Simulation summary

| Compound | Symmetry | Case | Functional | Remark | Result | measured |
|---|---|---|---|---|---|---|
| TiSiO4 | - | (010) film, about 9 Å thick (on the ordered crystal's own axes) | hybrid DFT (HSE06) | - | calculated minimum direct band gap 3.976 eV | - |
| Li2SnF6 | P42/mnm | (001) surface, 13.8 Å film | DFT (LDA) | - | calculated minimum direct band gap 4.869 eV | - |
| tetragonal Al2S2Te | #109 | on the lattice of Ga2S2Te | r2SCAN0 | - | calculated minimum direct band gap 4.686 eV | - |
| monoclinic LaBiO4 | #15 | - | GW (G₀W₀@PBEsol) | - | calculated minimum direct band gap 2.544 eV | - |
| rhombohedral Ba2CdTeO6 | #148 | +1.2% biaxial strain in the (0001) plane | hybrid DFT (HSE06) | - | calculated minimum direct band gap 2.845 eV | unstrained Ba2CdTeO6 (I4/m): band gap = 3.3 eV (powder, diffuse reflectance) |
| monoclinic CsBiF4 | #5 | - | SCAN+rVV10 | - | calculated minimum direct band gap 5.118 eV | - |
| triclinic C4H9NO2S | #2 | - | rVV10 | doubtful: the cell isn't fully relaxed | calculated minimum direct band gap 4.103 eV | - |
| tetragonal PbBiO2Br | #107 | - | HSE12s | - | calculated minimum direct band gap 2.981 eV | PbBiO2Br (I4/mmm): band gap = 2.47 eV |
| tetragonal CsRbMg2As2 | #99 | on the lattice of CsRbMg2P2 | DFT (LDA) | - | calculated minimum direct band gap 1.408 eV | - |
| half-Heusler TiIrAs | F-43m | - | PBE0 | - | calculated minimum direct band gap 2.239 eV | - |
| orthorhombic SrTiSi2O7 | #63 | +1.5% uniaxial strain along [001], other dimensions held | hybrid DFT (HSE06) | - | calculated minimum direct band gap 5.855 eV; strain energy Es 2.496 meV per atom; σ_uniaxial (tensile > 0) 4.208 GPa | - |
| orthorhombic Pb3O4 | #55 | +0.5% uniaxial strain along [100] | DFT (r2SCAN) | - | calculated minimum direct band gap 1.895 eV | - |
| monoclinic BaSrO4 | #12 | at 8 GPa | evGW@r2SCAN | - | calculated minimum direct band gap 5.240 eV; median photon energy hν for optical transitions 13.19 eV | - |
| trigonal Cu3Y3SeS5 | #157 | - | B3LYP | - | calculated minimum direct band gap 2.022 eV | - |
| Mg3HgTe4 | P-43m | - | SCAN0 | - | calculated minimum direct band gap 2.667 eV | - |
| MgZnSe2 | R3m | -3% biaxial strain in the (0001) plane | DFT-PBEsol | - | calculated minimum direct band gap 1.603 eV | - |
| orthorhombic Au2AlGaSe4 | #23 | on the lattice of Au2AlGaS4 | HSE06+D3(BJ) | - | calculated minimum direct band gap 1.064 eV | - |
| ScAlN2 | P3m1 | - | r2SCAN0 | - | calculated minimum direct band gap 5.652 eV | - |
| rhombohedral HfSe2 | #166 | - | HSE12s | - | calculated minimum direct band gap 2.248 eV | HfSe2 (1T, P-3m1): smallest direct gap = 2.02 eV (reflectivity) |
| monoclinic Rb2Al2BiAsH2 | #6 | -0.8% uniaxial strain along [010] | LAK | - | calculated minimum direct band gap 1.730 eV | - |
| cubic Sr2NH | #227 | on the lattice of Sr2NF | DFT-PBEsol | - | calculated minimum direct band gap 1.600 eV | - |
| rhombohedral C3I3N3 | #167 | - | HSE06+D3(BJ) | - | calculated minimum direct band gap 3.652 eV; VRH shear modulus G 7.21 GPa; E_VRH 18.20 GPa; Poisson's ratio νH in the Hill approximation 0.262 | - |
| tetragonal CsNaBr2 | #129 | on the lattice of CsAgBr2 | HSE12s | - | calculated minimum direct band gap 5.471 eV | - |
| As2O3 | P21 | sheet, 2 layers | HSE06+D3 | - | calculated minimum direct band gap 5.088 eV | bulk As2O3 (monoclinic, P21/c): band gap = 4.0 eV |
| wadsleyite (Mg2SiO4) | Imma | - | WC | - | calculated minimum direct band gap 4.801 eV | Mg2SiO4 (forsterite, olivine, Pnma): band gap = 8.8 eV (approximate) |
| monoclinic Mg2SnGeO4 | #8 | - | HSE06@PBE | - | calculated minimum direct band gap 3.335 eV | - |
| orthorhombic Cu4CdHgSn2Te8 | #38 | - | SCAN0 | - | calculated minimum direct band gap 1.072 eV | - |
| Ga5AlP4As2 | Pmm2 | - | PBE0 | - | calculated minimum direct band gap 2.762 eV | - |
| rhombohedral CsAgCl2 | #166 | - | SCAN0 | - | calculated minimum direct band gap 6.298 eV | - |
| orthorhombic In5Sb3Se3 | #25 | - | DFT (r2SCAN) | - | calculated minimum direct band gap 0.273 eV | - |
| In5GaP4Sb2 | Cm | +1.6% biaxial strain in the (001) plane | hybrid DFT (HSE06) | - | calculated minimum direct band gap 0.443 eV | - |
| NiPt3O8 | P-3m1 | +2.25% biaxial strain in the (0001) plane, other dimensions held | DFT (r2SCAN) | - | calculated minimum direct band gap 0.877 eV | - |